Simulation summary

monoclinic Sn2PtS4Se2 in C2/m, No. 12 by rVV10 (remark: without LO-TO splitting) => top optical phonon 297 cm⁻¹
TlC3H2S in P-1 by r2SCAN meta-GGA (remark: without LO-TO splitting) => top optical phonon 3174 cm⁻¹
tetragonal TiPtRu2 in P4/mmm, No. 123 by HSE06 hybrid DFT (remark: without LO-TO splitting) => top optical phonon 213 cm⁻¹
tetragonal VMnCd in I4mm, No. 107 by HSE06 hybrid DFT (remark: without LO-TO splitting) => top optical phonon 327 cm⁻¹
monoclinic HfSe3 in P21/m, No. 11, ε_biax = -1.5% in the (001) plane by r2SCAN+D3(BJ) (remark: without LO-TO splitting) => top optical phonon 289 cm⁻¹ [measured: unstrained HfSe3 (type B, P21/m): highest zone-centre phonon 296 cm⁻¹ (Ag diatomic stretching mode, Raman scattering)]
triclinic C10H16N2O2 in P-1, No. 2 by r2SCAN+D3(BJ) (remark: without LO-TO splitting) => top optical phonon 3455 cm⁻¹
orthorhombic SiC in Imm2, No. 44, ε_biax = +0.8% in the (100) plane by DFT (PBEsol) (remark: without LO-TO splitting) => top optical phonon 891 cm⁻¹ [measured: unstrained SiC (3C (zinc blende), F-43m): highest zone-centre phonon 797.5 cm⁻¹ (292 K, FTIR reflectance)]
tetragonal Ru2Ga3 in I4/mmm, No. 139, under uniaxial strain of -0.75% in the [100] direction by DFT (PBEsol) (remark: without LO-TO splitting) => top optical phonon 238 cm⁻¹
delafossite CuInO2 in R-3m, No. 166, sheared by +1.2% between the [11-20] and [1-100] axes by PET-MAD-S 1.6 (machine-learned potential) (remark: without LO-TO splitting) => top optical phonon 660 cm⁻¹ [measured: unstrained CuInO2 (3-layer polytype, R-3m): highest zone-centre phonon 678 cm⁻¹ (powder, Raman)]
tetragonal LaPtIrP2 in I-4m2, No. 119 by HSE06 hybrid DFT (remark: without LO-TO splitting) => top optical phonon 354 cm⁻¹
LiLa2AuO2Se2 in P-4m2 by DFT (PBEsol) (remark: without LO-TO splitting) => top optical phonon 433 cm⁻¹
Mn2CoNi9 in P-3m1 by r2SCAN meta-GGA (remark: without LO-TO splitting) => top optical phonon 302 cm⁻¹
monoclinic SnHfO3 in P21/m, No. 11 by PET-OMAD-S (machine-learned potential) (remark: without LO-TO splitting) => top optical phonon 657 cm⁻¹
trigonal Ga3AlSb4 in P3m1, No. 156 by DFT (PBEsol) (remark: without LO-TO splitting) => top optical phonon 318 cm⁻¹
rhombohedral HfSi5C6 in R3, No. 146, (0001)-plane biaxial strain: +3%, cell clamped out of plane by r2SCAN meta-GGA (remark: without LO-TO splitting) => top optical phonon 819 cm⁻¹
rhombohedral SrPtGa2 in R-3m, No. 166 by DFT (PBEsol) (remark: without LO-TO splitting) => top optical phonon 190 cm⁻¹
trigonal MgBeZn2O4 in P3m1, No. 156 by r2SCAN meta-GGA (remark: without LO-TO splitting) => top optical phonon 936 cm⁻¹
triclinic NaLuP2S6 in P-1, No. 2 by r2SCAN meta-GGA (remark: without LO-TO splitting) => top optical phonon 624 cm⁻¹
monoclinic Ba2Ca3Sb4 in P21/c, No. 14 by r2SCAN+rVV10 (remark: without LO-TO splitting) => top optical phonon 221 cm⁻¹
monoclinic MgV2O2F8 in C2/m, No. 12 by r2SCAN+rVV10 (remark: without LO-TO splitting) => top optical phonon 1129 cm⁻¹
rhombohedral Zn3Ga2Se6 in R3, No. 146 by r2SCAN meta-GGA (remark: without LO-TO splitting) => top optical phonon 249 cm⁻¹
orthorhombic Hg2Cd3SSe4 in Imm2, No. 44 by PET-OMat-S (machine-learned potential) (remark: without LO-TO splitting) => top optical phonon 247 cm⁻¹
CsKPdC2 in P3m1 by HSE06 hybrid DFT (remark: without LO-TO splitting) => top optical phonon 1911 cm⁻¹
tetragonal RuCo4Al5 in P4/mmm, No. 123 by DFT (PBEsol) (remark: without LO-TO splitting) => top optical phonon 419 cm⁻¹